Calculations on β-Ga2O3 (space group C2/m, #12) with PBEsol yield a volume per atom of 10.6 Å³/atom. Experimentally, it has a volume of 10.44 Å³/atom (273 K, diffraction).

Calculations on Li6Zn2Ta5Sb5O30 (space group P1, #1) with r2SCAN yield a volume per atom of 11.0 Å³/atom.

With r2SCAN, we obtain for Ni5PdTe8 (space group F-43m, #216) a volume per atom of 22.3 Å³/atom.

Calculations on Rh2CrSi (space group I4/mmm, #139) with r2SCAN yield a volume per atom of 13.0 Å³/atom.

With HSE06, we obtain for SrEuCu4O8 (space group I-4m2, #119) a volume per atom of 13.2 Å³/atom.

With PBEsol, we obtain for MgCeNi2P2 (space group P-3m1, #164) a volume per atom of 15.1 Å³/atom.

With r2SCAN, we obtain for La3Cu2Ga7 (space group R-3m, #166) a volume per atom of 19.5 Å³/atom.

Calculations on Y5Rh2 (space group C2/c, #15) with r2SCAN yield a volume per atom of 26.5 Å³/atom.

Calculations on Tb2CTe (space group R-3m, #166) with r2SCAN yield a volume per atom of 22.6 Å³/atom.

Calculations on TaNbN2 (space group Pmma) (1 + 1 superlattice) with HSE06 yield a volume per atom of 10.5 Å³/atom.

Calculations on W3Se4STe (space group P1, #1) with rev-vdW-DF2 yield a volume per atom of 21.1 Å³/atom.

Calculations on B6P (space group Cmce, #64) with r2SCAN+rVV10 yield a volume per atom of 9.1 Å³/atom.

With r2SCAN, we obtain for MgMnSi (space group P4/nmm) a volume per atom of 16.7 Å³/atom.

With r2SCAN, we obtain for ScZnRhO4 (space group Imma, #74) ((100) biaxial strain, ε = +1.5%) a volume per atom of 11.5 Å³/atom.

Calculations on Hf2Zn3Si (space group Fmmm, #69) with HSE06 yield a volume per atom of 16.4 Å³/atom.

With r2SCAN, we obtain for Ti6CuAl (space group P-6m2, #187) a volume per atom of 16.2 Å³/atom.